Computed values

Sr3Cr2O8 (R-3m) was studied in r²SCAN, where its a-axis length equals 5.558 Å and its cell parameter along the c axis equals 20.175 Å. Measurements on it find a = 5.562, c = 20.221 Å (trigonal R-3m, single crystal, earlier single-crystal diffraction). Within r²SCAN, Va_Cu^0 in 2H-CuAlO2 (P63/mmc) (under copper-rich conditions) is found to have a formation energy before relaxation of 1.50 eV and a change in total magnetization of 1 μ_B. Gd2ZrO5 (P21/c) was studied in r2SCAN, with HSE06's ε∞, where its highest optical phonon frequency for q → 0 including the nonanalytic term equals 733 cm-1 and its refractive index for light polarised along the slowest principal axis equals 2.06. HfTiSn4 (I422) was studied in HSE06, where its DOS within ~0.4 eV of EF equals 0.401 states/eV per atom and its maximum phonon frequency at Γ (simulation cell) equals 247.7 cm-1. the InSn2Br5(001) surface (I4/mcm) was studied in r2SCAN+rVV10, where its surface IP equals 6.1 eV. P-type transport in In7AlAs8 (F-43m) was studied in r2SCAN + SOC (remark: The undoped crystal's own electrons and holes change the coefficient by 10 μV/K or more up to 10¹⁸ per cm³ at 600 K and up to 10¹⁹ at 900 K, and the second set's often at heavier doping and lower temperature too. Those values, of which some even have their sign reversed, hang on the gap, and on giving electrons and holes the same relaxation time. r2SCAN usually makes a gap too narrow. HSE06 gives these bands a gap of 0.63 eV), where its thermoelectric power at room temperature and a carrier density of 1e+18 cm⁻³ equals 467 uV/K, its thermoelectric power at room temperature and a carrier density of 1e+19 cm⁻³ equals 273 uV/K, its thermoelectric power at room temperature and a carrier density of 1e+20 cm⁻³ equals 113 uV/K and its thermoelectric power at room temperature and a carrier density of 1e+21 cm⁻³ equals 43 uV/K. P-phase NaNbO3 was studied in r²SCAN, where its Nb 4d electron count per atom (filled states) equals 2.5, its Nb 4d-band center vs. VBM (occupied states) equals -3.47 eV, its O 2p electron count per atom (filled states) equals 4.9 and its O 2p-band center vs. VBM (occupied states) equals -2.04 eV. Dy at the In position in InAlTe3 (Cc, monoclinic) was studied in HSE06 (remark: 4f levels left out), where its E(0/2-) - E_VBM equals 1.45 eV and its E_CBM - E(0/2-) equals 0.16 eV. Within the RPA on the rivals' mixture (on r2SCAN's orbitals), YHf2N3 (P-3m1) is found to have a RPA energy relative to competing phases of 17 meV/atom. Nd3Si2O8Cl (Pnma) was studied in r²SCAN, where its average on-site harmonic force constant for neodymium equals 227 N/m, its average on-site harmonic force constant for silicon equals 720 N/m, its average on-site harmonic force constant for oxygen equals 271 N/m and its average on-site harmonic force constant for chlorine equals 72 N/m. Within r2SCAN+rVV10, YSn2Se4 (Cmcm) is found to have an Y 4d electron count per atom (filled states) of 1.8, a Sn 5s electron count per atom (filled states) of 1.7, an EF-referenced center of mass of the occupied Sn 5s partial DOS of -6.05 eV, a Sn 5p electron count per atom (filled states) of 1.8, a Se 4p electron count per atom (filled states) of 4.6 and an EF-referenced center of mass of the occupied Se 4p partial DOS of -2.95 eV. Within r²SCAN, rutile SnO2 (P42/mnm) (+1.2% uniaxial strain along [100]) is found to have a lowest zone-centre optic mode frequency (negative when imaginary) of 122.3 cm-1, an orientation-averaged phonon thermal conductivity at room temperature of 43.93 W/m-K, a basal-plane (⊥ c) lattice thermal conductivity at room temperature of 36.81 W/m-K, a κL along the c axis at room temperature of 58.17 W/m-K and a lattice thermal conductivity (κxx + κyy + κzz)/3 at room temperature with one isotope per element of 46.46 W/m-K. When unstrained SnO2 (P42/mnm) is measured, the thermal conductivity is 30.3 W/(m K) (ceramic, 311 K, 98% SnO2, bulk density 6.62 g/cm3) and the thermal conductivity is 98 W/(m K) (along c, 300 K). When unstrained SnO2 (rutile, P42/mnm) is measured, the thermal conductivity is 55 W/(m K) (in the basal plane). Cu2V6O15 (P-1) was studied in r²SCAN (remark: the magnetic order is undecided), where its maximum local magnetic moment equals 0.36 μ_B and its absolute DOS spin polarization at EF equals 100 %. Within r2SCAN + SOC, Ni2Pt9Au (P4/mmm) is found to have an orbital moment of Ni for a-axis magnetisation of 0.010 μ_B. Within HSE06+D3, B3 BeTe is found to have a net magnetic moment μ of 0.0 μB per atom. Va_In in AgMg2InS4 (I-42m) was studied in HSE06 (remark: further charges may be stable), where its E(3+/+) - E_VBM equals 0.22 eV, its E_CBM - E(3+/+) equals 2.60 eV, its E(+/-) - E_VBM equals 1.57 eV, its E_CBM - E(+/-) equals 1.25 eV, its E(-/3-) - E_VBM equals 2.35 eV and its E_CBM - E(-/3-) equals 0.47 eV. La2Zn4Ga3Si (P-4m2) was studied in r²SCAN, where its avg. Bader vol. (La) equals 22.7 Å3, its avg. Bader vol. (Zn) equals 16.8 Å3, its avg. Bader vol. (Ga) equals 19.7 Å3 and its avg. Bader vol. (Si) equals 20.9 Å3. Within r2SCAN+rVV10, K6AgBr5 (C2/m) is found to have a K 3p electron count per atom (filled states) of 6.0, a K 3p-band center vs. VBM (occupied states) of -13.57 eV, an Ag 4d electron count per atom (filled states) of 10, an Ag 4d-band center vs. VBM (occupied states) of -2.67 eV, a Br 4p electron count per atom (filled states) of 5.8 and a Br 4p-band center vs. VBM (occupied states) of -2.62 eV. Within r²SCAN, TiNbMoPd (P4mm) is found to have a Nb quadrupolar coupling magnitude of 30.5 MHz, a highest nuclear quadrupole resonance frequency of niobium of 5.08 MHz, an EFG tensor eigenvalue Vzz for Mo of 6.72 ×10²¹ V/m², an electric field gradient asymmetry η at the molybdenum nucleus of 0.00, a Mo quadrupolar coupling magnitude of 3.57 MHz and a highest nuclear quadrupole resonance frequency of molybdenum of 1.07 MHz. Within HSE06 + SOC, p-type transport in Sr2MgH6 (P-3m1) is found to have a thermoelectric power at 600 K and a carrier density of 1e+18 cm⁻³ of 687 uV/K, a thermoelectric power at 600 K and a carrier density of 1e+19 cm⁻³ of 488 uV/K, a thermoelectric power at 600 K and a carrier density of 1e+20 cm⁻³ of 291 uV/K and a thermoelectric power at 600 K and a carrier density of 1e+21 cm⁻³ of 101 uV/K. Cd6SSe2Te3 (Pmm2) was studied in r²SCAN, where its bulk elastic modulus equals 46 GPa. Within r²SCAN, RuTe2 (Pa-3) is found to have an explicit (electron-phonon) part of the temperature derivative of the energy gap at room temperature of -0.35 meV/K, an explicit (electron-phonon) part of the zero-point shift of Eg of -57 meV and an electron-phonon renormalization of the band gap at room temperature (fixed lattice) of -127 meV. BaAuAl2 (Cmcm) was studied in r²SCAN, where its PDOS(EF) of barium 5d orbitals per eV per atom of Ba equals 0.56, its PDOS(EF) of gold 5d orbitals per eV per atom of Au equals 0.079 and its PDOS(EF) of aluminum 3p orbitals per eV per atom of Al equals 0.39. Within r2SCAN+rVV10, NaBa3TaS6 (R-3c) is found to have an EFG tensor eigenvalue Vzz for Na of -0.80 ×10²¹ V/m², an electric field gradient asymmetry η at the sodium nucleus of 0.00, a Na quadrupolar coupling magnitude of 2.01 MHz, a highest nuclear quadrupole resonance frequency of sodium of 1.01 MHz, an EFG tensor eigenvalue Vzz for Ba of -7.38 ×10²¹ V/m² and an electric field gradient asymmetry η at the barium nucleus of 0.52.